{"compound": "Am₃CmV₄O₁₆", "space_group": "C222, No. 21", "method": "r2SCAN", "μCm [μB]": 6.44}
{"compound": "Ga₃PtZr₄", "space_group": "Pmm2, No. 25", "method": "r2SCAN", "C44 [GPa]": 65.1, "C55 [GPa]": 61.7, "C66 [GPa]": 120}
{"compound": "PdMo13S26", "space_group": "P-3", "system": "(0001) surface", "method": "r²SCAN+rVV10", "surface ionization potential (IP) [eV]": 5.5}
{"compound": "D019 Fe3Sn", "space_group": "P63/mmc", "system": "-2.4% biaxial strain in the (0001) plane", "method": "SCAN+rVV10", "net spin moment [μB per atom]": 1.9, "measured": "Fe3Sn (P63/mmc): net moment = 1.7 μB/atom (at 2 K, by SQUID magnetometry, on a single crystal)"}
{"compound": "chalcopyrite silver gallium diselenide", "space_group": "I-42d, No. 122", "method": "PBEsol", "V/N [Å³/atom]": 24, "measured": "volume = 24.42 Å³/atom (diffraction)"}
{"compound": "MnH₂Br₄", "space_group": "P-1, No. 2", "method": "HSE06", "theoretical energy gap [eV]": 4.2}
{"compound": "Al₆AuDy₂Si₄", "space_group": "R-3m, No. 166", "system": "(0001) face, Al-terminated, with Si beneath", "method": "r2SCAN", "direction-averaged surface stress (tensile positive) [N/m]": 1.6}
{"compound": "Ga₂PtNi₃Y₂", "space_group": "P3m1, No. 156", "method": "r2SCAN", "ħω_p [eV]": 4.71, "vF,rms [×10⁵ m/s]": 5.16, "product of electrical resistivity ρ and carrier mean free path λ [×10⁻¹⁶ Ω m²]": 12.4, "ħω_p,min [eV]": 3.53, "maximum Drude plasma frequency [eV]": 5.20, "ρ0λ along the best axis [×10⁻¹⁶ Ω m²]": 10.6}
{"compound": "C₅H₉ClI₅N₅O", "space_group": "P-1, No. 2", "method": "r²SCAN+rVV10", "theoretical energy gap [eV]": 2.0}
{"compound": "Sr2MgPd2Al", "space_group": "Ibam", "method": "r2SCAN", "imaginary part of the interband dielectric function at 0.5 eV": 64, "imaginary part of the interband dielectric function at 0.75 eV": 36, "imaginary part of the interband dielectric function at 1 eV": 31, "imaginary part of the interband dielectric function at 1.25 eV": 27, "imaginary part of the interband dielectric function at 1.5 eV": 19, "imaginary part of the interband dielectric function at 2 eV": 9.6}
{"compound": "SrBaTe₂", "space_group": "R-3m, No. 166", "method": "r²SCAN with spin–orbit coupling", "a-axis electrical conductivity per relaxation time σ/τ of the undoped material at 900 K [×10¹⁸ per Ω m s]": 0.00019, "intrinsic electrical conductivity in the c direction divided by the relaxation time at 900 K [×10¹⁸ per Ω m s]": 0.00019}
{"compound": "Fe₅La₁₂C₁₅", "space_group": "P-62m, No. 189", "method": "r2SCAN", "N_5d(EF) of La in states/(eV·La atom)": 0.26, "N_4f(EF) of La in states/(eV·La atom)": 0.042, "N_3d(EF) of Fe in states/(eV·Fe atom)": 0.26, "N_2p(EF) of C in states/(eV·C atom)": 0.086}
{"compound": "NiY₅Se₄", "space_group": "I4/m, No. 87", "method": "r²SCAN, with independent particles", "optical constant k of the film at 365 nm": 1.13, "Re(ñ) of the film at 365 nm": 2.47}
{"compound": "Nb₂CuLaO₇Cl", "space_group": "P4/mmm, No. 123", "method": "r2SCAN", "V/N [Å³/atom]": 15}
{"compound": "InNdBa₂S₅", "space_group": "Cmc2₁, No. 36", "method": "r²SCAN+rVV10", "V/N [Å³/atom]": 27}
{"compound": "Ga₁₆Cd₁₅PbO₁₆N₁₆", "space_group": "P1, No. 1", "method": "HSE06", "net spin moment [μB per atom]": 0.0}
{"compound": "half-Heusler NiTiSi", "method": "r2SCAN", "crystal density [g/cm³]": 5.26, "energy above the lowest-energy combination of other phases [meV per atom]": 47, "cohesive energy of the solid [eV per atom]": 5.49}
{"compound": "Ga₃Er", "space_group": "Pm-3m, No. 221", "method": "r2SCAN", "remark": "4f levels left out", "theoretical energy gap [eV]": 0.0}
{"compound": "PaYSr₂As₄", "space_group": "P2/m, No. 10", "method": "r²SCAN+rVV10 shifted to the HSE06 gap", "refractive index extrapolated to infinite wavelength": 3.48, "ε_inf": 12.1, "index of refraction at 589 nm": 3.70, "optical anisotropy Δn in the long-wavelength limit": 0.283, "birefringence at a wavelength of 589 nm": 0.846, "direct absorption onset at α = 1 μm⁻¹ [eV]": 0.89}
{"compound": "Fe2(SeO3)3·H2O", "space_group": "P21/c", "method": "r²SCAN+U", "3d-projected electron count per Fe site in the occupied bands": 5.6, "occupied Fe 3d band centre relative to the VBM [eV]": -5.72, "1s-projected electron count per H site in the occupied bands": 0.3, "occupied H 1s band centre relative to the VBM [eV]": -7.48, "4p-projected electron count per Se site in the occupied bands": 2.1, "occupied Se 4p band centre relative to the VBM [eV]": -4.76}
{"compound": "Ca4PdAu", "space_group": "P4/mmm", "method": "r2SCAN", "reflectance at a wavelength of 450 nm [%]": 66, "reflectance at a wavelength of 550 nm [%]": 78, "reflectance at a wavelength of 633 nm [%]": 72, "reflectance at a wavelength of 650 nm [%]": 71}
{"compound": "MgSr₄Si₂N₆", "space_group": "Fddd, No. 70", "method": "r2SCAN", "average Sr vibrational frequency ωav [cm⁻¹]": 134, "average Mg vibrational frequency ωav [cm⁻¹]": 307, "average Si vibrational frequency ωav [cm⁻¹]": 510, "average N vibrational frequency ωav [cm⁻¹]": 488}
{"compound": "lutetium trifluoride", "space_group": "P-3m1, No. 164", "method": "r2SCAN", "main component Vzz of the EFG tensor at Lu [×10²¹ V/m²]": -13.8, "η of the EFG at Lu": 0.00, "absolute value of eQV_zz/h at the lutetium nucleus [MHz]": 1169, "highest-frequency Lu NQR line [MHz]": 250}
{"compound": "wurtzite-stannite Cu₂MgSiS₄", "system": "+1% biaxial strain in the (001) plane", "method": "LDA", "V/N [Å³/atom]": 18, "measured": "unstrained Cu2MgSiS4 (Pmn21): volume = 18.83 Å³/atom (293 K, diffraction)"}